| formula | symmetry | case | functional | remark | result | expt. |
|---|---|---|---|---|---|---|
| CaWO4 | I41/a | - | DD-PBE0 | - | computed band gap E_g 6.43 eV | - |
| Nb₂O₃ | R-3 | CB electrons | r2SCAN + SOC | The undoped crystal's own electrons and holes change the coefficient by 10 μV/K or more up to 10¹⁹ per cm³ at 300 K, up to 10²¹ at 600 K and up to 10²¹ at 900 K, and the second set's often at heavier doping and lower temperature too. Those values, of which some even have their sign reversed, hang on the gap, and on giving electrons and holes the same relaxation time. r2SCAN usually makes a gap too narrow. HSE06 gives these bands a gap of 0.49 eV; The electrons are so heavy that they may hop rather than move in bands, which the calculation assumes | 900 K Seebeck coefficient when doped to 1e+18 carriers per cubic centimeter 133 μV K⁻¹; 900 K Seebeck coefficient when doped to 1e+19 carriers per cubic centimeter 131 μV K⁻¹; 900 K Seebeck coefficient when doped to 1e+20 carriers per cubic centimeter 110 μV K⁻¹; 900 K Seebeck coefficient when doped to 1e+21 carriers per cubic centimeter -146 μV K⁻¹ | - |
| Ag₃SbO₃ | C2/m | - | r2SCAN+rVV10 | - | total magnetic moment per atom 0.00 μ_B/atom | - |
| Zr₂VC₃ | P4/mmm | with the lattice vectors of Ta₂VC₃ | r2SCAN+SOC | - | electronic DOS in a window of about ±0.4 eV centered on the Fermi energy 0.324 states/eV per atom | - |
| PdAl | Pnma | - | HSE06 hybrid DFT | - | computed band gap E_g 0.00 eV | - |
| Cu₁₀InSn | C2/m | - | HSE06 hybrid DFT | - | volume 13.6 Å3/atom | - |
| Ta₅Mo₃ | P2/m | - | r2SCAN meta-GGA | - | shortest Mo–Mo bond length 2.73 Å; minimum tantalum–molybdenum bond distance d_min 2.74 Å | - |
| K2Mg(CO3)2 | R-3m | at 300 K | r2SCAN meta-GGA | - | ρc_v 2.30 MJ/(m³ K) | - |
| LiUBr2Cl4 | C2 | - | r2SCAN+rVV10 | - | DOS-weighted average of E − E_VBM over occupied Cl 3p states -2.32 eV | - |
| Hf₂MnB₂ | P4/mbm | - | r2SCAN meta-GGA | - | total DOS at the Fermi energy calculated with SOC 0.29 per eV per atom; atomisation energy per atom including spin-orbit effects 6.17 eV atom⁻¹ | - |
| MgNi2O4 | Imma | - | r2SCAN+U | - | ρ 4.91 g/cm^3; energy above the convex hull of competing phases 3 meV per atom | - |
| PbCdSe2 | P3m1 | - | DFT (PBEsol) | doubtful | hole effective mass m_h* harmonically averaged over directions 0.596 m0 | - |
| antiperovskite Co₄N | - | +2.4% (001) biaxial strain, out-of-plane dimension fixed | SevenNet-l3i5 (machine-learned potential) | - | lowest zone-center optical phonon frequency (negative if imaginary) 83.45 1/cm | - |
| Sr₃PtAg₃ | C2/m | - | r2SCAN meta-GGA | - | mean Bader atomic volume of strontium 21.7 Å3; mean Bader atomic volume of platinum 33.0 Å3; mean Bader atomic volume of silver 34.1 Å3 | - |
| Heusler Ru2MnGa | Fm-3m | - | r2SCAN meta-GGA | - | mean α_L (100 K) 5.2 ppm/K; mean α_L (200 K) 8.2 ppm/K; mean α_L (300 K) 9.1 ppm/K; mean α_L (400 K) 9.5 ppm/K; mean α_L (500 K) 9.7 ppm/K; mean α_L (700 K) 10.0 ppm/K | - |
| LaSc₀.₅Lu₀.₅O₃/SrSnO₃ interface (substrate: SrSnO₃(001)) | - | - | a dielectric-dependent hybrid + SOC | - | valence band offset (LaSc₀.₅Lu₀.₅O₃ relative to SrSnO₃) 0.857 eV; computed E_g(LaSc₀.₅Lu₀.₅O₃) 6.331 eV; computed E_g(SrSnO₃) 4.281 eV | - |
| Lu₆SeO₁₂ | R-3 | - | r2SCAN meta-GGA | - | E above hull 0.0 meV per atom; atomisation energy per atom 6.51 eV atom⁻¹; ρ 9.29 g/cm^3 | - |
| KFeScS₃ | P2₁/m | - | HSE06 hybrid DFT | - | computed direct band gap 1.72 eV | - |
| TiFe₃C | Pm-3m | - | r2SCAN meta-GGA | - | interband contribution to ε_2 at 3 eV 18; interband contribution to ε_2 at 5 eV 11 | - |
| FrLa₂AgS₄ | Cmcm | - | HSE06 hybrid DFT | - | computed band gap E_g 2.32 eV | - |
| Ir₅B₄ | P6₃/mmc | - | r2SCAN meta-GGA | - | bulk modulus 317 GPa | Ir5B4 (I41/a): bulk modulus 310 GPa (powder, synchrotron XRD in diamond anvil cell) |
| Ag₄CuAuNb₂Te₈ | I-4m2 | under 4.5 GPa | revPBE0 | - | computed lowest direct band-gap energy E_dir 2.470 eV | - |
| Na₃GaCr₂O₆ | C2/m | - | r2SCAN+U | - | maximum sphere-projected spin moment 2.46 μ_B | - |
| NbWMo14 | P4/mmm | - | r2SCAN meta-GGA | - | Fermi-level density of states 0.45 per eV per atom | - |
| C17H11NdO11 | P-1 | - | r2SCAN+rVV10 | - | in-plane electron mass 12 m0; DOS effective mass m_d* of the conduction band 7.2 m0; effective density of states in the conduction band at 300 K 4.8e+20 cm^-3; energy separation to the next conduction band 0.04 eV; effective mass of holes 9.8 m0; hole mass m_h along the layers 7.8 m0 | - |
| R-3m RbLuO2(10-14) on R-3m RbYS2(10-14) | - | - | r2SCAN+rVV10 | - | ideal work of separation (W_sep) 0.606 J m-2; shortest film–substrate distance 2.18 Å; interface dipole potential step ΔV -1.25 eV | - |
| RbGaGe₄Se₁₀ | P-1 | - | HSE06 hybrid DFT | - | computed band gap E_g 2.42 eV | - |
| Ca₂RuPt₃Ge₄ | P-4m2 | - | r2SCAN meta-GGA | - | Ca 3d partial density of states at the Fermi level per eV per Ca atom 0.33; Ru 4d partial density of states at the Fermi level per eV per Ru atom 0.58; Pt 5d partial density of states at the Fermi level per eV per Pt atom 0.23; Ge 4s partial density of states at the Fermi level per eV per Ge atom 0.056; Ge 4p partial density of states at the Fermi level per eV per Ge atom 0.34 | - |
| inverse Heusler Mn₂RuSn | F-43m | - | PBEsol+SOC | - | total magnetic moment per atom 1.80 μ_B/atom | - |
| Fe₃CrV₄O₁₆ | P2/m | - | r2SCAN+U | - | bulk modulus 103 GPa | - |
| Mg₂Zn₅STe₆ | R3m | - | DFT (PBEsol) | - | ρ 4.964 g/cm^3; mean NN distance 2.592 Å; lattice parameter along the a axis 4.280 Å; Mg-site bond length averaged over the 4 nearest neighbours 2.734 Å | - |
| Dy₃CuGeSe₇ | P6₃ | - | r2SCAN meta-GGA | - | formation enthalpy -1.49 eV atom⁻¹ | - |